Crystal & Space group & System & Functional & Remark & Result & observed \\
\hline
Li$_2$TiV$_3$O$_8$ & R$\bar{3}$m & - & r2SCAN+U & - & sunlight absorbed by an opaque piece 83 %; daylight through a 10 nm film 88 %; width of hyperbolic range 0.00 eV; mean interband ε2 from 800 to 2500 nm 3.9 & - \\
FeIr$_3$ & Pmmn & - & DFT (r2SCAN) & - & states at the Fermi level 0.70 per eV per atom & - \\
2H-NbSe$_2$ & - & - & DFT (r2SCAN) & - & density 5.86 g/cm³; energy above competing phases -57 meV/atom; cohesive energy 4.84 eV/atom; states at Fermi level 0.26 per eV per atom & density = 6480 kg/m³ \\
K$_2$Ce(PO$_4$)$_2$ & I4$_1$/amd & structure relaxed at the r²SCAN level & PBE0 & - & calculated least direct gap 3.93 eV & K2Ce(PO4)2 (P21/c): band gap = 2.46 eV (optical absorption) \\
Ge2 Ru2 Tb1 & I4/mmm & - & DFT (r2SCAN) & - & bulk modulus 148 GPa & - \\
Y$_4$Ni$_4$In & C2/m & - & DFT (r2SCAN) & - & absorption of a small sphere in water (400 to 700 nm) 18 μm²/μm³; absorption of a small sphere in water (700 to 1350 nm) 5.4 μm²/μm³ & - \\
Nb$_3$Sn (111)/tetragonal ZrO$_2$ (101) interface & - & - & r2SCAN+rVV10 & this method failed a lab check: work of separation & work of separation 1.92 J/m² & - \\
beryllonite (sodium beryllium phosphate) & - & r2SCAN-D4 optimized structure & DFT (r2SCAN) & of the electrons alone, at long wavelengths & refractive index 1.56; birefringence 0.0103 & refractive index = 1.558 (beryllonite, at 589 nm, monoclinic mineral), size of the birefringence = 0.009 (beryllonite, single crystal, at 589 nm) \\
CuFeBr$_4$ & I$\bar{4}$ & - & r2SCAN+U+rVV10 & - & mean Bader basin volume (Cu) 15.0 Å³; mean Bader basin volume (Fe) 12.7 Å³; mean Bader basin volume (Br) 34.7 Å³ & - \\
GdH$_3$ & P6$_3$/mmc & - & LDA+U+SOC & - & density of states within about 0.4 eV of the Fermi level 0.039 states/eV per atom; largest spin moment on one atom 6.825 μB; largest orbital moment on one atom, in size 0.010 μB & - \\
K6EuBr8 & Fm-3m & - & r2SCAN+rVV10 & - & site moments (Eu) 6.90 μB & - \\
AgSbSiO$_5$ & Pnna & - & DFT (r2SCAN) & - & elastic constant (C44) 50.9 GPa; elastic constant (C55) 27.3 GPa; elastic constant (C66) 52.6 GPa & - \\
Cu$_2$Ga$_2$Te$_3$Se & C2 & - & HSE06+SOC & - & undoped Seebeck coefficient with scattering by density of states (600 K) -956 μV/K; undoped Seebeck coefficient with scattering by density of states (900 K) -617 μV/K & - \\
YNi$_2$Cu$_4$ & I4/mmm & - & DFT (r2SCAN) & - & field gradient Vzz (Y) -0.81 ×10²¹ V/m²; field gradient's asymmetry (Y) 0.00; field gradient Vzz (Ni) -0.95 ×10²¹ V/m²; field gradient's asymmetry (Ni) 0.00; quadrupole coupling size (Ni) 3.72 MHz; highest NQR line (Ni) 1.86 MHz & - \\
MgRhPdSb & F$\bar{4}$3m & - & DFT (r2SCAN) & - & colour CIELAB (L*) 67; colour CIELAB (a*) -3; colour CIELAB (b*) -9; colour CIELAB (C*) 9 & - \\
CuIn2 & Fddd & - & DFT (r2SCAN) & - & field gradient Vzz (Cu) 0.93 ×10²¹ V/m²; field gradient's asymmetry (Cu) 0.48; quadrupole coupling size (Cu) 4.97 MHz; highest NQR line (Cu) 2.58 MHz & - \\
CdMg3STe3 & R3m & - & PBEsol+U+SOC & - & lowest optical phonon at the zone centre (negative if imaginary) 45.17 cm⁻¹ & - \\
B2 PtAl & - & - & HSE03 & - & density of states within about 0.2 eV of the Fermi level 0.286 states/eV per atom; mean Fermi velocity 10.88 10⁵ m/s & - \\
Co$_3$AuSi$_6$ & R$\bar{3}$m & - & DFT (r2SCAN) & - & unscreened plasma energy of free electrons 5.30 eV; least unscreened plasma energy over polarisations 2.55 eV; lowest plasmon 19.55 eV; sunlight absorbed by an opaque piece 46 %; daylight through a 10 nm film 38 %; width of hyperbolic range 0.03 eV & - \\
BaZnB$_2$O$_5$ & C2 & for T = 300 K & DFT (r2SCAN) & - & lattice thermal conductivity (a) 4.3 W/(m K); lattice thermal conductivity (b) 2.6 W/(m K); lattice thermal conductivity (c) 2.2 W/(m K) & - \\
TlPdTeO$_6$ & P$\bar{3}$1c & - & DFT (r2SCAN) & - & states at the Fermi level per eV per atom of its element (Tl 6s) 0.83; states at the Fermi level per eV per atom of its element (Tl 6p) 0.038; states at the Fermi level per eV per atom of its element (Pd 4d) 0.87; states at the Fermi level per eV per atom of its element (Te 5s) 0.044; states at the Fermi level per eV per atom of its element (Te 5p) 0.080; states at the Fermi level per eV per atom of its element (O 2p) 0.22 & - \\
γ-GaSe & R3m & - & r2SCAN+rVV10 and r2SCAN & signs depend on the cell's orientation & piezoelectric stress coefficient (e15) 0.03 C/m²; piezoelectric stress coefficient (e22) -0.16 C/m²; piezoelectric stress coefficient (e31) 0.01 C/m²; piezoelectric stress coefficient (e33) 0.03 C/m² & - \\
Cs2TeO3 & P321 & - & r2SCAN+rVV10 and r2SCAN & - & largest clamped film e31f 0.47 C/m²; largest harvesting figure 2.9 GPa & - \\
TlCuF$_5$ & C2/c & - & DFT (r2SCAN) & - & distance to the next valence band of its spin 0.01 eV & - \\